[GW (G0W0 from HSE06)] SnAs₄Te₇ in P3̄m1, trigonal: calculated minimum direct band gap = 0.54 eV, quasiparticle weight at the valence band maximum = 0.77, Z factor at the conduction band edge = 0.77
[r2SCANh] lithium magnesium aluminum hydride LiMgAlH₆ in P321, trigonal: calculated minimum direct band gap = 4.94 eV, crystal density = 1.35 g/cm^3, decomposition energy (negative if stable) = -13 meV per atom
[GW (G0W0 from r2SCAN)] silicon dicarbodiimide in Pn3̄m, cubic: calculated minimum direct band gap = 6.99 eV, quasiparticle weight at the valence band maximum = 0.79, Z factor at the conduction band edge = 0.88
[HSE] Ca₆EuO(PO₄)₄ in R3̄m, rhombohedral: calculated minimum direct band gap = 3.94 eV
[HSE06+D3] calcium lead chloride CaPbCl₄ in C2/m, monoclinic: calculated minimum direct band gap = 4.69 eV, calculated band-gap energy (incl. SOC) = 4.04 eV, crystal density = 3.78 g/cm^3, decomposition energy (negative if stable) = 65 meV per atom
[HSE] thallium plutonium chloride TlPuCl₄ in C2/c, monoclinic: calculated minimum direct band gap = 3.46 eV
[HSE] CsOsC3O3Cl3 in P21/c: calculated minimum direct band gap = 5.08 eV, calculated band-gap energy (incl. SOC) = 4.89 eV, calculated minimum vertical band gap in the presence of SOC = 4.91 eV
[B3LYP] A15 V₃Sn: calculated minimum direct band gap = 0.73 eV
[r2SCAN+U] Na2CeNiF8 in P-1: calculated minimum direct band gap = 1.63 eV
[HSE] ordered In₀.₅Ga₀.₅Te in P3̄m1, trigonal: calculated minimum direct band gap = 1.01 eV, calculated band-gap energy (incl. SOC) = 0.75 eV
[r2SCAN+rVV10] SrYAgTe3 in Pnma: calculated minimum direct band gap = 1.10 eV
[HSE] strontium scandium oxide Sr₂Sc₂O₅ in C2/m, monoclinic: calculated minimum direct band gap = 5.42 eV
[HSE] BaNbF6 in P-1: calculated minimum direct band gap = 2.38 eV
[HSE] zinc cobalt chloride ZnCo₂Cl₆ in C2/c, monoclinic: calculated minimum direct band gap = 4.57 eV
[HSE] C₁₄H₂₈Eu₂N₄O₂₄ in P1̄, triclinic: calculated minimum direct band gap = 3.21 eV
[r2SCAN+U] bismuth nickel platinum oxide Bi₂NiPtO₆ in R3, rhombohedral: calculated minimum direct band gap = 1.57 eV, calculated band-gap energy (incl. SOC) = 1.49 eV
[r2SCAN+U] CdFe2(AsO4)2(OH)2 in P21/c: calculated minimum direct band gap = 2.95 eV
[HSE] Fe(OH)Cl in P2₁/c, monoclinic: calculated minimum direct band gap = 4.04 eV
[HSE] RbNaCaLu₄O₈ in P2₁/m, monoclinic: calculated minimum direct band gap = 5.38 eV
[HSE] Na₂MgSiO₄ in Pna2₁, orthorhombic: calculated minimum direct band gap = 5.67 eV, calculated band-gap energy (incl. SOC) = 5.65 eV
[HSE] ordered In₁.₅Al₀.₅O₃ in R3̄, rhombohedral: calculated minimum direct band gap = 3.53 eV, crystal density = 6.60 g/cm^3, decomposition energy (negative if stable) = 26 meV per atom
[HSE] lithium zinc actinium fluoride LiZnAcF₆ in P312, trigonal: calculated minimum direct band gap = 7.76 eV, calculated band-gap energy (incl. SOC) = 7.65 eV, calculated minimum vertical band gap in the presence of SOC = 7.66 eV
[r²SCAN] Y₄Sc₂C₃S₃ in C2/c, monoclinic: calculated minimum direct band gap = 0.62 eV
[HSE] rubidium calcium ruthenium chloride RbCaRuCl₆ in P312, trigonal: calculated minimum direct band gap = 2.22 eV
[HSE] C18H14N4O2 in P-1: calculated minimum direct band gap = 3.88 eV, calculated band-gap energy (incl. SOC) = 3.82 eV
[r²SCAN] Tl₆TeO₁₂ in R3̄, rhombohedral: calculated minimum direct band gap = 0.07 eV, calculated band-gap energy (incl. SOC) = 0.08 eV
[HSE] AcMgGeI in R3̄m, rhombohedral: calculated minimum direct band gap = 1.50 eV, calculated band-gap energy (incl. SOC) = 1.28 eV, calculated minimum vertical band gap in the presence of SOC = 1.50 eV
[HSE] ordered Sc₀.₂₅Al₀.₇₅N in Pmn2₁, orthorhombic: calculated minimum direct band gap = 5.06 eV, crystal density = 3.36 g/cm^3, decomposition energy (negative if stable) = 111 meV per atom
[HSE] zabuyelite (Li2CO3) in C2/c: calculated minimum direct band gap = 7.23 eV [observed: optical gap = 7.5 eV (roughly, between 7.1 and 7.6 eV by the onset's assumed shape, at 295 K, by reflection electron energy loss spectroscopy)]
[HSE] potassium thorium bromide K₂ThBr₈ in C2/m, monoclinic: calculated minimum direct band gap = 3.23 eV, calculated band-gap energy (incl. SOC) = 3.12 eV, calculated minimum vertical band gap in the presence of SOC = 3.19 eV
[r2SCAN+rVV10] thallium strontium plutonium bromide TlSr₂PuBr₈ in P2/m, monoclinic: calculated minimum direct band gap = 1.05 eV, calculated band-gap energy (incl. SOC) = 0.91 eV
[HSE] C₁₀H₆Cl₂N₂O₂ in P2₁/c, monoclinic: calculated minimum direct band gap = 3.98 eV, calculated band-gap energy (incl. SOC) = 3.43 eV